r2SCAN+U predicts that tetragonal Rb2MnF5 (rubidium manganese fluoride) (P4/mmm) has a largest sphere-integrated spin magnetic moment of 3.28 μB. When Rb2MnF5 (P4/mmm) is measured, the ordered moment is 3.3 μB (for Mn, neutron powder diffraction).
r2SCAN gives tetragonal Mg-Ag-Zn compound MgAg6Zn (P4/mmm) an electric field gradient (EFG) V_zz at magnesium nuclei of -0.07 ×10²¹ V/m², a quadrupole asymmetry parameter for magnesium of 0.00, a size of the Mg NMR quadrupolar coupling C_Q of 0.315 MHz, a maximum magnesium nuclear quadrupole resonance (NQR) frequency of 0.094 MHz, an electric field gradient (EFG) V_zz at zinc nuclei of 0.13 ×10²¹ V/m² and a quadrupole asymmetry parameter for zinc of 0.00.
r2SCAN predicts that hexagonal Tb-Pt-In compound TbPt2In (P6_3/mmc) has an electronic DOS in a window of about ±0.2 eV centered on the Fermi energy of 0.959 states/eV per atom, a spin polarization near the Fermi level of -46.14 % and a max. atomic spin moment m_s of 5.874 μB.
PBEsol predicts that cubic Ti-Mn-Co-Sn compound TiMnCoSn (F-43m) has an electronic DOS in a window of about ±0.2 eV centered on the Fermi energy of 0.306 states/eV per atom, a mean magnitude of the group velocity on the Fermi surface of 1.520 10⁵ m/s, a G_VRH of 104.8 GPa, a VRH Young's modulus of 267.3 GPa, an elastic stiffness constant C11 of 332.8 GPa and an elastic stiffness constant C12 of 130.7 GPa.
r2SCAN+rVV10 gives monoclinic HgInGaCl4 (mercury indium gallium chloride) (C2/m) an average Hg Bader charge of 0.03 e, an average In Bader charge of 0.82 e, an average Ga Bader charge of 1.65 e and an average Cl Bader charge of -0.63 e.
HSE06 gives monoclinic Cs2Sc2TiS6 (cesium scandium titanium sulfide) (C2/m) a calculated electronic band gap of 1.97 eV.
r2SCAN+rVV10 with HSE06 band edges gives BaSnO3(100) with a RbSmSe2(11-20) overlayer (remark: 4f levels left out) a hole barrier from the film into the substrate of 1.75 eV and an electron barrier from the substrate into the film of 1.68 eV.
r2SCAN predicts that orthorhombic IrF4 (iridium fluoride) (Fdd2) (at 300 kelvin) has a 100 × F_cubic/F_harmonic at classical thermal displacements of 17, a four-phonon percentage of the total scattering rate of heat-carrying phonons of 13 and a coherences' conductivity κ_C as a percentage of total lattice thermal conductivity of 4.
rVV10 gives trigonal Pb2CdI6 (lead cadmium iodide) (P-31m) (at 3 GPa) (remark: without LO-TO splitting) a highest Γ-point phonon frequency of 127 cm-1.
r2SCAN predicts that monoclinic Sr3Al2Ge2 (strontium aluminum germanide) (C2/m) has an intraband plasma frequency of 2.75 eV, a Fermi velocity v_F (rms) of 4.80 ×10⁵ m/s, an interconnect figure of merit ρλ of 32.1 ×10⁻¹⁶ Ω m², a minimum plasma frequency of 1.81 eV, a highest plasma frequency ω_p in any direction of 3.32 eV and a figure of merit ρλ along the optimal transport axis of 23.6 ×10⁻¹⁶ Ω m².
r2SCAN gives rhombohedral Ni16P32Se (R3) (NSP calculation) a density ρ of 4.97 g cm⁻³, a cohesive energy E_c of 4.13 eV atom⁻¹ and a DOS at the Fermi level of 0.223 per eV per atom.
r2SCAN with HSE06 band edges predicts that Rb vacancy in Rb2Li14Pb3O14 (Immm) (in the growth that favours it most) (remark: further charges may be stable) has a defect formation energy at the valence band maximum (q = 0) of 1.57 eV and a defect formation energy at the valence band maximum (q = -1) of 2.52 eV.
PBEsol gives In3AlNAs3 (Cm) a lowest q = 0 optical phonon frequency ν_opt (minus sign if imaginary) of 36.88 cm-1.
r2SCAN with HSE06 band edges predicts that a Zr-on-Lu substitution in monoclinic LuY3O6 (lutetium yttrium oxide) (C2) (2a site (0, 0.5, 0), most favorable growth conditions for the defect) has a defect formation energy at the valence band maximum (q = +1) of -4.32 eV and a defect formation energy at the valence band maximum (q = -1) of 5.93 eV.
LDA+U predicts that a neutral vanadium-site vacancy in monoclinic VNbO4 (vanadium niobium oxide) (C2/c) (simulation box of 24 atoms) has a calculated largest energy gap near the Fermi level of 0.987 eV and a calculated E_LUMO − E_HOMO of 0.987 eV.
LDA gives tetragonal Ti-Pt-Al compound TiPtAl2 (P4/mmm) an electronic DOS in a window of about ±0.2 eV centered on the Fermi energy of 0.363 states/eV per atom, a mean magnitude of the group velocity on the Fermi surface of 3.651 10⁵ m/s, a Drude plasma energy ħω_p along the c axis of 4.003 eV, a ρ × λ (directional average) of 20.57 10⁻¹⁶ Ω m², a bulk resistivity × MFP, basal plane of 22.23 10⁻¹⁶ Ω m² and a c-axis resistivity–mean free path product of 17.89 10⁻¹⁶ Ω m².
r2SCAN+U with spin–orbit coupling gives electrons in BaNiO2 (Cmcm) a S at carrier concentration 1e+18 cm⁻³ and T = 900 K of -826 μV/K, a S at carrier concentration 1e+19 cm⁻³ and T = 900 K of -628 μV/K, a S at carrier concentration 1e+20 cm⁻³ and T = 900 K of -430 μV/K and a S at carrier concentration 1e+21 cm⁻³ and T = 900 K of -236 μV/K.
r2SCAN predicts that monoclinic Ti3VS4 (titanium vanadium sulfide) (P2/m) has a product of resistivity and electron mean free path along the least favourable axis of 26.4 ×10⁻¹⁶ Ω m² and a spin polarization of the current of -12 %.
r2SCAN+rVV10 predicts that CaTiO3(100) covered by Co(0001) (remark: this method failed a lab check: a work of adhesion's change between two substrates) has a separation work of 1.29 J/m², a W_ad (capped at 2γ_metal) of 1.29 J/m² and an equilibrium wetting angle θ_eq of 120 degrees.
r2SCAN gives orthorhombic Mn-Pd-Au compound MnPd5Au2 (Pbam) an electronic density of states N(E_F) with SO coupling of 0.56 per eV per atom.
r2SCAN+rVV10 predicts that orthorhombic BiI2F (Immm) has an intralayer electron effective mass of 0.37 m0, an n-type DOS effective mass of 1.7 m0, an effective conduction band density of states (300 K) of 5.8e+19 cm⁻³, an E_CB2 − E_CB1 of 0.40 eV, a m_h* of 1.2 m0 and a m_h* (∥ layers) of 0.91 m0.
HSE06 predicts that Sn5STe4 (C2/m) (on the lattice of Pb5STe4) has a calculated electronic band gap of 0.35 eV.
r2SCAN gives ThB6 (Pm-3m) an E_form of -0.53 eV atom⁻¹. When it is measured, the formation enthalpy is -228 kJ/mol (cubic, 298 K).
r2SCAN, of the electrons alone, at long wavelengths gives tetragonal NaLiBeF4 (sodium lithium beryllium fluoride) (I-4) a n_max − n_min of 0.002 and a refraction index of 1.341.
r2SCAN+rVV10 gives a 2D sheet of monoclinic CoTeBr (C2/m) (3 layers thick) a calculated electronic band gap of 0.90 eV.
r2SCAN gives a (321) slab of tetragonal Y-Cu-Zn compound YCu4Zn2 (I4/mmm) an E_surf of 1.47 J/m².
r2SCAN gives orthorhombic PuRuB4 (plutonium ruthenium boride) (Cmmm) an E_form of -0.61 eV atom⁻¹.
HSE06 predicts that Pr2Ti3O8Cl2 (Pbcn) (remark: 4f levels left out) has a calculated electronic band gap of 4.71 eV.
r2SCAN predicts that monoclinic V8C3N2 (C2/m) has an average volume of vanadium atoms by Bader partitioning of 10.3 Å3, an average volume of carbon atoms by Bader partitioning of 10.4 Å3 and an average volume of nitrogen atoms by Bader partitioning of 9.6 Å3.
r2SCAN+rVV10 gives cubic Co-Ni compound Co3Ni (Pm-3m) a volume of 10.6 A^3/atom.
r2SCAN gives tetragonal Sr-La-In compound SrLa5In4 (P4/mmm) a logarithmic volume derivative of the magnetic moment of 0.02 and an inverse volume compressibility of 34.9 GPa.
r2SCAN+rVV10 gives Sb2Te2Se(0001) with a SrO2(001) overlayer an ideal work of separation (W_sep) of 0.349 J/m², a minimum interfacial distance of 3.33 angstrom and an interfacial dipole shift of -0.00479 eV.